Computed values

With r2SCAN+rVV10, we obtain for monoclinic KSbSe2 in C2/c, No. 15 a density-of-states mass of the electrons of 1.05 mₑ, an electron mass in the lightest direction of 0.33 mₑ, an electron mass in the heaviest direction of 2.83 mₑ, an electrons' distance to the next band at their edge of 0.16 eV, a density-of-states mass of the holes of 1.03 mₑ and a hole mass in the lightest direction of 0.71 mₑ.
With PBEsol, we obtain for rhombohedral GaZnPtCa in R3m, No. 160 (on the lattice of SrPtZnGa) a calculated band gap of 0.00 eV.
Calculations on tetragonal ReThSi in I41md, No. 109 with r2SCAN yield a density of 11.58 g/cm³ and a states at Fermi level of 0.952 per eV per atom.
With r2SCAN, we obtain for tetragonal Au2YSi2 in I4/mmm, No. 139 a formation energy of -0.60 eV per atom.
Calculations on a 2D form of tetragonal Fe2SeTe in P4mm, No. 99 (1 layer) with LDA yield a largest spin moment on one atom of 2.142 μB.
Calculations on brannerite-type MgV2O6 in C2/m with r2SCAN yield a density of 3.66 g/cm³ and a cohesive energy of 5.77 eV/atom.
With PET-MAD-S 1.6 (machine-learned potential), we obtain for cubic Zn4TeS3 in P-43m, No. 215 an energy of mixing from ZnTe and ZnS in the F-43m structure of 54.81 meV/atom.
With r2SCAN, we obtain for tetragonal PbCaF4 in I41/amd, No. 141 a net magnetic moment of 0.00 μB per atom.
With r2SCAN, we obtain for the orthorhombic HfAs2 (0 0 1) surface in Pnma, No. 62 a surface energy of 1.11 J/m².
In experiments on CeAsSe (Pnma), the volume is 24.82 Å³/atom (295 K, diffraction). Calculations on tetragonal CeAsSe in P4/nmm, No. 129 with r2SCAN yield a volume of 24.1 Å³ per atom.
In experiments on unstrained GeBi4Te7 (P-3m1), the band gap is 0.21 eV (electrical resistivity). Calculations on trigonal GeBi4Te7 in P-3m1, No. 164 (+2.25% shear strain between [1-100] and [0001]) with rev-vdW-DF2 yield a calculated band gap of 0.39 eV.
Calculations on monoclinic VAgCl6 in C2/c, No. 15 with r2SCAN+rVV10 yield a density of 3.19 g/cm³, an energy above competing phases of 19 meV/atom and a cohesive energy of 3.11 eV/atom.
With r2SCAN, we obtain for tetragonal Pt6Pd2Co2Si in P4/mmm, No. 123 a calculated band gap of 0.00 eV.
Calculations on rhombohedral PaAgSe3 in R-3, No. 148 with r2SCAN+D4 yield a formation energy of -1.09 eV per atom.
With PBE, we obtain for CdHgS2 in P-4m2 (-2.25% biaxial strain in the (001) plane, other dimensions held) an energy relative to the unstrained cell of 10.23 meV/atom and a mean in-plane stress, positive in tension of -2.751 GPa.
Calculations on trigonal Cu2AgRh in P3m1, No. 156 with PBE yield a density of states within about 0.2 eV of the Fermi level of 0.771 states/eV per atom and a mean Fermi velocity of 4.178 10⁵ m/s.
With r2SCAN, we obtain for tetragonal Ti2Hf2SbAs in P4mm, No. 99 a formation energy of -0.77 eV per atom.
With r2SCAN+rVV10, we obtain for monoclinic Cu3CsO2 in P21/m, No. 11 a density of 4.67 g/cm³, an energy above competing phases of 74 meV/atom and a cohesive energy of 3.89 eV/atom.
Calculations on HfSiP2N6 in C2/c with r2SCAN yield a formation energy of -1.03 eV per atom.
Calculations on orthorhombic AlMoSi in Fdd2, No. 43 with r2SCAN yield a volume of 14.2 Å³ per atom.
With r2SCAN+rVV10, we obtain for Se4S5 in C2 a net magnetic moment of 0.00 μB per atom.
Calculations on tetragonal TiCl2F in P42/mmc, No. 131 with HSE06+D3 yield a largest atomic moment of 0.67 μB, a magnetisation of 0.00 T and a lead of parallel spins over the best other order of 0.0 meV per magnetic atom.
With HSE06, we obtain for monoclinic Ge3Cl4F4 in C2, No. 5 a calculated least direct gap of 3.74 eV.
Calculations on ZrV3H4 in R-3m (no spin) with r2SCAN yield a volume of 9.3 Å³ per atom.